DFT results

Ir2TaGa in I4/mmm by DFT (PBEsol) => density 17.80 g/cm³, states at Fermi level 0.23 per eV per atom
Cu1 K4 Se3 in I4/m, spin polarization neglected by r2SCAN meta-GGA => volume 27.6 Å³/atom
Ag1 Gd1 Mg4 Pd4 in P4/m by r2SCAN meta-GGA => magnetic moment 0.00 μB/atom
TaVC2 in P63/mmc by r2SCAN meta-GGA => density 10.57 g/cm³, energy above competing phases 76 meV/atom, cohesive energy 7.54 eV/atom, states at Fermi level 0.20 per eV per atom
Cs2 Sn1 Te4 Zr1 in P2/c by r2SCAN+rVV10 => volume 37.8 Å³/atom
B2 AuZn, under biaxial strain of +0.8% in the (001) plane by DFT (PBEsol) => density 14.25 g/cm³, mean distance to the nearest neighbour 2.708 Å, shortest distance from Zn to its first shell of neighbours 2.708 Å, longest distance from Zn to its first shell of neighbours 2.708 Å, strain normal to the (001) plane -1.692 %
Cl1 K1 O3 S1 in P2$_1$/m by r2SCAN+rVV10 => volume 18.5 Å³/atom
cubic AlSb, +2.25% strain along the [111] axis, no transverse cell relaxation by PBE+D3(BJ) => calculated band gap 1.14 eV [experiment: unstrained AlSb (F-43m): band gap = 1.6 eV (300 K)]
Br1 In1 in Cmcm by DFT (PBEsol) => volume 30.2 Å³/atom [experiment: volume = 32.67 Å³/atom (diffraction)]
ZrO2 in P21/m by r2SCAN meta-GGA => volume 11.8 Å³/atom [experiment: ZrO2 (P21/c): volume = 11.73 Å³/atom (298 K, diffraction)]
Bi2 Br1 I1 Sr2 in P4mm by rev-vdW-DF2 => density 6.57 g/cm³, energy above competing phases 10 meV/atom, states at Fermi level 0.19 per eV per atom
CuAu-ordered GaAlN$_2$ in P$\bar{4}$m2, under biaxial strain of -1% in the (001) plane by DFT (PBEsol) => elastic Debye temperature 721.8 K
Al1 Ga2 P2 Sb1 in I$\bar{4}$m2 by DFT-LDA (remark: without LO-TO splitting) => highest zone-center phonon 418 cm-1
B1 Cl2 Ga1 H4 in P2$_1$/m by PBE+D3 => lattice energy 56.0 kJ/mol
Pb7 Pt3 in Im$\bar{3}$m by r2SCAN meta-GGA => density 13.28 g/cm³, cohesive energy 3.83 eV/atom, states at Fermi level 0.592 per eV per atom
Cs3 K1 Se3 Zn1 in P31c by HSE06 hybrid DFT => calculated least direct gap 3.00 eV
alpha-LiAlO$_2$, point defect Cd$_{\mathrm{Li}}$, sublattice concentration 1/16 by MACE-MPA-0 (machine-learned potential) => substitution energy 4.66 eV
Ag1 La1 Nb4 O12 in Pm by r2SCAN meta-GGA => density 5.51 g/cm³, energy above competing phases 24 meV/atom, cohesive energy 6.53 eV/atom
B2 WMo by r2SCAN meta-GGA => resistivity at 300 K 6.2 μΩ cm
YOCl in Pmmn by r2SCAN+D4 => density 3.54 g/cm³
Mg3CoO4 in Pm-3m, transition: Néel by r2SCAN linear response, Monte Carlo => Néel temperature by linear response 401 K
rocksalt SrS by DFT (PBEsol) => volume 26.7 Å³/atom [experiment: volume = 27.14 Å³/atom (diffraction)]
As2 Fe2 Sr1 in I4/mmm by r2SCAN meta-GGA => volume 20.0 Å³/atom [experiment: volume = 19.04 Å³/atom (diffraction)]
Al3 Ti1 Y2 in R$\bar{3}$m by DFT (PBEsol) => formation energy -0.45 eV/atom
As3 Mn4 O1 in Pm by r2SCAN meta-GGA => volume 16.5 Å³/atom
Cu3PSe3S in Pmn21 by HSE06 with spin-orbit coupling => calculated band gap 1.35 eV
Sc1 Se2 Tl1 in R$\bar{3}$m, element: Tl by PBEsol, harmonic => lowest optical phonon at Γ (negative if imaginary) by PBEsol 49 cm⁻¹, highest phonon at Γ without the LO shift by PBEsol 264 cm⁻¹, lowest phonon among the waves that double the cell (negative if imaginary) by PBEsol 33 cm⁻¹, most imaginary phonon (negative, or 0 if there is none) by PBEsol 0 cm⁻¹, top of the phonon spectrum by PBEsol 285 cm⁻¹, mean phonon frequency by PBEsol 121 cm⁻¹
Au1 Hf2 Sb3 in P$\bar{4}$m2 by r2SCAN meta-GGA => volume 22.7 Å³/atom
Co1 Ge2 Ni1 in P4/mmm by r2SCAN meta-GGA => Drude plasma energy (along c) 6.026 eV, resistivity times mean free path, ρλ (mean over directions) 10.06 10⁻¹⁶ Ω m², resistivity times mean free path, ρλ (in the basal plane) 10.00 10⁻¹⁶ Ω m², resistivity times mean free path, ρλ (along c) 10.18 10⁻¹⁶ Ω m²
Li2BeC in P63/mmc by r2SCAN meta-GGA => magnetic moment 0.00 μB/atom
Mn1 P1 Te3, point defect Be$_{\mathrm{P}}$ in a sheet, sublattice concentration 1/6 by DFT (PBE) (remark: doubtful) => work function 4.50 eV
cubic perovskite RbMgH$_3$, temperature: 300, carriers: holes, doping: 19 by r2SCAN meta-GGA => mobility of holes at 300 K by AMSET along the second-best axis 368 cm²/(V s), share of polar phonons in the pure crystal's scattering of holes at 300 K 95 %, rate at which polar phonons scatter holes in the pure crystal at 300 K 6.1 per ps, mobility with 10¹⁹ holes per cm³ at 300 K by AMSET 77 cm²/(V s), conductivity with 10¹⁹ holes per cm³ at 300 K by AMSET 124 S/cm, peak figure of merit with holes at 300 K for an assumed lattice 0.62